DFT results

- Ca₂Pd₃As in R3̄m: r²SCAN ε″ (interband, 0.5 eV) 65, ε″ (interband, 0.75 eV) 50, ε″ (interband, 1 eV) 38, ε″ (interband, 1.25 eV) 24, ε″ (interband, 1.5 eV) 16, ε″ (interband, 2 eV) 11
- melilite-type Ba₂CoGe₂O₇: r²SCAN+U and HSE06 (remark: signs depend on the cell's orientation) e14 0.15 C/m², e36 -0.03 C/m²
- Sn₂(SO₄)₃ in P1̄, C_{O}, on the 2i (0.31, 0.77, 0.03) site: r²SCAN+rVV10 with HSE06 band edges (remark: further charges may be stable) (-/2-) double acceptor level above the valence band 2.65 eV, (-/2-) double acceptor level below the conduction band 1.97 eV
- cubic YNiBi(110)/chalcopyrite AgGaTe₂(101) heterojunction: r²SCAN+rVV10 with HSE06 band edges valence-band offset (film minus the substrate) 0.696 eV, conduction-band offset (film minus the substrate) -0.143 eV
- Hf₃O₃N₂ in Cm, Mn_{Hf}, position 2a, x/a = 0.73, y/b = 0, z/c = 0.88: r²SCAN with HSE06 band edges (+/0) donor level above the valence band 1.27 eV, donor ionization energy (+/0) 3.28 eV, acceptor ionization energy (0/-) 1.72 eV, (0/-) acceptor level below the conduction band 2.82 eV, (-/2-) double acceptor level above the valence band 2.64 eV, (-/2-) double acceptor level below the conduction band 1.91 eV
- LiPbAuSe2 in P2/c: r²SCAN+rVV10 electron effective mass at 3° from the c axis 0.23 m_0, m_e* along b 0.32 m_0, effective mass of electrons at an angle of 3° to the normal of the (100) plane 0.49 m_0
- Al₃CrO₆ in Pc: r²SCAN+U shifted to the HSE06 gap n (E ∥ a, λ = 589 nm) 1.85, refractive index for 589 nm light polarised parallel to the b-axis 1.85, refractive index at 589 nm normal to the ab plane 1.87
- Te₆₈Ge₂₄Sn₈ glass: r²SCAN with HSE06's shift (remark: a learned potential made the glass) index of refraction at 1550 nm 4.696
- BaAu₂Sn in R3̄m: r²SCAN (remark: doubtful) ħω_p,c 1.596 eV
- MgCdZn₃O₅ in Imm2: PBEsol E_f -1.62 eV/atom
- nickel monoboride in Cmcm: HSEsol volume 7.7 A^3/atom; vs observed: volume 8.02 Å³/atom (diffraction)
- BaMgCoF6 in C2/c, (111) surface, ending in F over Ba, from the bulk band edges: HSE06 VBM depth below vacuum 6.20 eV
- YZrNbN3 in P21/m: r²SCAN Drude plasma frequency 2.51 eV, r.m.s. Fermi speed 3.21 ×10⁵ m/s, ρλ 26.0 ×10⁻¹⁶ Ω m², smallest intraband plasma frequency 1.70 eV, maximum plasma frequency 3.16 eV, ρ_0λ along the best axis 16.4 ×10⁻¹⁶ Ω m²
- ErCo3Si2 in Imma, Co and Si on each other's sites, charge: 0: r²SCAN defect formation energy E_form of a closely spaced antisite pair 2.87 eV
- Ti₂Ni₂GaSb in I4̄2d, (001)-oriented surface, top layer half a plane of Ni, then Ti: r²SCAN outward displacement of the outermost Ni atoms relative to the slab centre -0.22 Å
- Sc(NH₃)Cl₃ in P1̄, positive charge carriers (holes): r²SCAN + spin-orbit coupling maximum power factor divided by relaxation time at 300 K 7.8 ×10¹⁰ W/(m K² s), maximum power factor divided by relaxation time at 600 K 14 ×10¹⁰ W/(m K² s), maximum power factor divided by relaxation time at 900 K 17 ×10¹⁰ W/(m K² s)
- NbSiSb in P4/nmm, positive charge carriers (holes): r²SCAN + spin-orbit coupling (remark: The undoped crystal's own electrons and holes change the coefficient by 10 μV/K or more up to 10²¹ per cm³ at 300 K, up to 10²¹ at 600 K and up to 10²¹ at 900 K, and the second set's often at heavier doping and lower temperature too. Those values, of which some even have their sign reversed, hang on the overlap, and on giving electrons and holes the same relaxation time. HSE06 gives these bands no gap) maximum power factor divided by relaxation time at 900 K 0.14 ×10¹⁰ W/(m K² s)
- Li₂BeS₂ in Ibam: r²SCAN maximum zone-centre phonon frequency ω_max of the modelled cell 601.6 1/cm
- Mn₂PdPt in I4/mmm: r²SCAN unscreened intraband plasma energy 2.67 eV, lowest bare plasma energy over all polarisations 2.52 eV, solar absorptivity of the opaque material 39 %, fraction of daylight transmitted by a 10-nm-thick film 9 %, width of the hyperbolic frequency range 0.00 eV, mean interband ε″ (800–2500 nm) 20
- Zn8WTe7O32 in C2, (11-1) surface: r²SCAN surface energy γ 0.93 J/m^2
- In0.5Ga0.5As/AlAs0.6875Sb0.3125 on In0.375Ga0.625As(001): HSE06 + spin-orbit coupling conduction-band offset (second layer minus the first layer) 0.722 eV, valence-band offset (first layer minus the second layer) 0.169 eV, calculated energy gap of the first layer 0.708 eV, calculated energy gap of the second layer 1.60 eV
- Sc₇Ni₂S₂ in Imm2: r²SCAN volume 18.7 A^3/atom
- Ta₂Fe₅SiB₂ in P4/mbm: r²SCAN Drude plasma frequency 1.91 eV, r.m.s. Fermi speed 2.24 ×10⁵ m/s, ρλ 33.7 ×10⁻¹⁶ Ω m², smallest intraband plasma frequency 1.13 eV, maximum plasma frequency 2.90 eV, ρ_0λ along the best axis 16.6 ×10⁻¹⁶ Ω m²
- SrYGa₃O₇ in Cmm2, conduction electrons: HSE06 + spin-orbit coupling maximum power factor divided by relaxation time at 300 K 2.6 ×10¹⁰ W/(m K² s), maximum power factor divided by relaxation time at 600 K 7.1 ×10¹⁰ W/(m K² s), maximum power factor divided by relaxation time at 900 K 13 ×10¹⁰ W/(m K² s)
- SrMo₆Te₆ in P6̄: r²SCAN+rVV10 L* 71, a* value 1, b* coordinate in CIELAB colour space -4, C* (CIELAB color) 5
- GeTiO4 in Cc: PBEsol wavenumber of the lowest-lying optical phonon at the Brillouin zone centre (negative if imaginary) 15.67 1/cm, mean high-frequency relative permittivity 2.746, direction-averaged n(0) 1.657
- CaFe6Ge6 in P6/mmm: r²SCAN Ca 3d partial density of states at the Fermi level per eV per Ca atom 0.17, Fe 3d partial density of states at the Fermi level per eV per Fe atom 0.38, Ge 4s partial density of states at the Fermi level per eV per Ge atom 0.023, Ge 4p partial density of states at the Fermi level per eV per Ge atom 0.11
- Ag₂SnSe₂ in C2/c: r²SCAN+rVV10 ε′(633 nm) 11, imaginary part of the dielectric function at 633 nm 27
- La₄PdSn in P2₁/m, Mössbauer hyperfine parameters of 119Sn: r²SCAN Sn Mössbauer shift δ (w.r.t. CaSnO₃ or SnO₂) 1.83 mm/s
- KSnH in Ama2, (100) surface, 11.7 Å film: HSE06 conduction band minimum below the vacuum level 2.53 eV
- Föppl-structure dilithium peroxide, -0.75% axial strain in the [11̄00] direction: TASK median energy of optical transitions 12.71 eV
- Sc₂Pt₂In in Immm: r²SCAN ε″ (interband, 3 eV) 11, ε″ (interband, 5 eV) 8.8